FeO4 in No. 15, at 1.5 gigapascals / HSE06+D3 (remark: doubtful: two programs disagree under rev-vdW-DF2) / calculated energy band gap 1.84 eV
HfPtGe2 in P4/nmm, on the lattice of HfCoGe2 / PBEsol / calculated energy band gap 0.00 eV
milotaite (PdSbSe) / HSE06 / calculated energy band gap 0.00 eV; vs experimental value: PdSbSe (phase not stated): band gap = 0 eV (a metal, no gap)
barium trisulfide in No. 41 / PBEsol / calculated energy band gap 0.96 eV; vs experimental value: BaS3 (P-421m): optical gap = 2.6 eV (give or take 0.1, at room temperature, from a Tauc plot of transmittance, on a polycrystalline film)
orthorhombic copper germanate, uniaxially strained by -1.5% along [010], zero transverse strain / r2SCAN (remark: not the ground state) / calculated energy band gap 0.96 eV; vs experimental value: unstrained CuGeO3 (orthorhombic chain germanate, Pmma): band gap = 3.5 eV (optical absorption)
silver aluminum selenide in No. 115, -1.2% (001) biaxial strain / PBEsol / calculated energy band gap 0.71 eV; vs experimental value: unstrained AgAlSe2 (I-42d): band gap = 2.7 eV (powder, diffuse reflectance)
MgCd4O5 in I-4, -2.25% uniaxial strain along [001] / HSE06 / calculated energy band gap 1.63 eV
Y2Co(SO4)2(TeO3)2 in No. 2 / HSE06 / calculated energy band gap 4.59 eV
Sr2SnS3F2 in No. 62 / r2SCAN / calculated energy band gap 2.53 eV; vs experimental value: Sr2SnS3F2 (orthorhombic): band gap = 3.06 eV
Cs2AgCaF6 in No. 123 / HSE06 / calculated energy band gap 0.00 eV
KMgPO4·6H2O in No. 31 / HSE06 / calculated energy band gap 6.62 eV
Ba2AlSbO6 in No. 225 / r2SCAN / calculated energy band gap 2.30 eV